First-principles data

r²SCAN run on Zn2HfTiO6 (R3) (remark: without LO-TO splitting) finished: maximum zone-center phonon frequency (no LO-TO splitting) = 765 1/cm
r2SCAN+rVV10 run on Ag2BeSnSe4 (I-4) (remark: without LO-TO splitting) finished: maximum zone-center phonon frequency (no LO-TO splitting) = 469 1/cm
r2SCAN+rVV10 run on Ba2MgSe5Zr (Cmc21) (remark: without LO-TO splitting) finished: maximum zone-center phonon frequency (no LO-TO splitting) = 358 1/cm
PET-OMat-S (machine-learned potential) run on CuIn4 (Pm-3m) (remark: without LO-TO splitting) finished: maximum zone-center phonon frequency (no LO-TO splitting) = 225 1/cm
r²SCAN run on BaLaScZrO6 (P21) (remark: without LO-TO splitting) finished: maximum zone-center phonon frequency (no LO-TO splitting) = 738 1/cm
GGA-PBEsol run on Au9LiPd2 (P-3m1) (remark: without LO-TO splitting) finished: maximum zone-center phonon frequency (no LO-TO splitting) = 300 1/cm
r²SCAN run on CeFe2Si2 (I4/mmm) (remark: without LO-TO splitting) finished: maximum zone-center phonon frequency (no LO-TO splitting) = 357 1/cm
MEAM (force field) run on Fe3Ni5 (R-3m) (remark: without LO-TO splitting) finished: maximum zone-center phonon frequency (no LO-TO splitting) = 286 1/cm
r2SCAN+D3(BJ) run on Ba2O5RbTa (Immm), biaxially strained by +0.8% in the (010) plane (remark: without LO-TO splitting) finished: maximum zone-center phonon frequency (no LO-TO splitting) = 683 1/cm
GGA-PBEsol run on C2Ga2Ta5Ti (Amm2) (remark: without LO-TO splitting) finished: maximum zone-center phonon frequency (no LO-TO splitting) = 685 1/cm
r²SCAN run on B1 CdO (remark: without LO-TO splitting) finished: maximum zone-center phonon frequency (no LO-TO splitting) = 264 1/cm; vs expt.: highest zone-centre phonon 262 cm⁻¹ (rocksalt, infrared measurements)
r2SCAN+U run on Ce2O7Si2 (P21/c) (remark: without LO-TO splitting) finished: maximum zone-center phonon frequency (no LO-TO splitting) = 1095 1/cm
r2SCAN+U+rVV10 run on CrF4In2 (P2/m) (remark: has imaginary modes; without LO-TO splitting) finished: maximum zone-center phonon frequency (no LO-TO splitting) = 419 1/cm
MACE-MPA-0 (machine-learned potential) run on Br2Cl4InLiRb2 (P-1) (remark: without LO-TO splitting) finished: maximum zone-center phonon frequency (no LO-TO splitting) = 313 1/cm
PET-MAD-S 1.6+D3(BJ) (machine-learned potential) run on As2Ba2CuLi (P-6m2) (remark: without LO-TO splitting) finished: maximum zone-center phonon frequency (no LO-TO splitting) = 396 1/cm
GGA-PBEsol run on ordered W0.625Mo0.375 (Pm) (remark: without LO-TO splitting) finished: maximum zone-center phonon frequency (no LO-TO splitting) = 278 1/cm
r²SCAN run on Be3S7SeZn5 (P3m1) (remark: without LO-TO splitting) finished: maximum zone-center phonon frequency (no LO-TO splitting) = 631 1/cm
r²SCAN run on Zr2Se (P63/mmc), +1.5% biaxial strain in the (11-20) plane, other dimensions held (remark: without LO-TO splitting) finished: maximum zone-center phonon frequency (no LO-TO splitting) = 227 1/cm
r²SCAN run on Ag2BaPb2 (I4/mmm) (remark: without LO-TO splitting) finished: maximum zone-center phonon frequency (no LO-TO splitting) = 122 1/cm
r²SCAN run on Ag3Ge3P6Sn2 (I-43m) (remark: without LO-TO splitting) finished: maximum zone-center phonon frequency (no LO-TO splitting) = 374 1/cm
GGA-PBEsol run on RuV2W (Fm-3m), at a pressure of 3 GPa (remark: without LO-TO splitting) finished: maximum zone-center phonon frequency (no LO-TO splitting) = 273 1/cm
HSE run on ordered Ta0.25Nb0.75Mo (Pmmm), +0.8% strain applied along the [010] axis (remark: without LO-TO splitting) finished: maximum zone-center phonon frequency (no LO-TO splitting) = 259 1/cm
MACE-MPA-0 (machine-learned potential) run on InAl5P3Sb3 (P3m1) (remark: without LO-TO splitting) finished: maximum zone-center phonon frequency (no LO-TO splitting) = 402 1/cm
PET-OMat-S (machine-learned potential) run on As3Ga2In4Sb3 (P3m1), uniaxially strained by +1% along [1-100], zero transverse strain (remark: without LO-TO splitting) finished: maximum zone-center phonon frequency (no LO-TO splitting) = 225 1/cm